Measured properties

By experiment, one obtains for NaClO3 (G0_1 (NaClO3 type), P213, 20 atoms per cell, diffraction) a unit cell volume of 284.9 Å³.
Measurements on ZnSe (cubic, F-43m, Z = 4) yield a unit cell volume of 182.4 Å³.
Measurements on YIn3 (Pm-3m, Z = 1) yield a unit cell volume of 96.89 Å³.
By experiment, one obtains for UNBr (PbFCl type, P4/nmm, Z = 2) a unit cell volume of 123.7 Å³.
By experiment, one obtains for InCuTe2 (I-42d, Z = 4, polycrystal, powder XRD) a unit cell volume of 476.5 Å³.
By experiment, one obtains for As2O3 (P21/c, 20 atoms per cell, diffraction) a unit cell volume of 308.1 Å³.
Measurements on AgHgSI (Pmma, Z = 4) yield a unit cell volume of 465 Å³.
By experiment, one obtains for C3H2OCl (P21/c, Z = 8, 296 K, diffraction) a unit cell volume of 695.4 Å³.
By experiment, one obtains for TbSe (Fm-3m, Z = 4, diffraction) a unit cell volume of 189.2 Å³.
Measurements on EuAl2 (Fd-3m, 24 atoms per cell, powder) yield a unit cell volume of 536.4 Å³.
Measurements on C15H19IN2O4S2 (P1, 43 atoms per cell, 193 K, diffraction) yield a unit cell volume of 462.5 Å³.
By experiment, one obtains for LiLuF4 (scheelite, I41/a, Z = 4, single crystal) a unit cell volume of 276.7 Å³.
By experiment, one obtains for KRb2CrF6 (Fm-3m, Z = 4, diffraction) a unit cell volume of 685.4 Å³.
Measurements on SnI4 (cubic, Pa-3, Z = 8, X-ray diffraction) yield a unit cell volume of 1843 Å³.
Measurements on Co2MnSi (Fm-3m, Z = 4) yield a unit cell volume of 180.7 Å³.
Measurements on CuScS2 (trigonal, P3m1, Z = 1) yield a unit cell volume of 73.45 Å³.
By experiment, one obtains for LiYbO2 (tetragonal, I41/amd, 16 atoms per cell, powder) a unit cell volume of 194.6 Å³.
Measurements on NaCu3Ru4O12 (Im-3, 40 atoms per cell, 295 K, powder X-ray diffraction) yield a unit cell volume of 402.9 Å³.
By experiment, one obtains for AgC2N3 (Pnma, 24 atoms per cell, diffraction) a unit cell volume of 348.6 Å³.
Measurements on BaTi4O9 (Pmmn, 28 atoms per cell, X-ray powder diffraction) yield a unit cell volume of 347.3 Å³.
Measurements on YCu (Pm-3m, Z = 1, 300 K) yield a unit cell volume of 42.04 Å³.
By experiment, one obtains for Hg3Te2Br2 (cubic, I213, 28 atoms per cell) a unit cell volume of 868.3 Å³.
By experiment, one obtains for KLiH6C6O7 (P-1, Z = 2, 300 K, diffraction) a unit cell volume of 415.3 Å³.
By experiment, one obtains for Ta2Te2O9 (P21/c, Z = 4, diffraction) a unit cell volume of 756.4 Å³.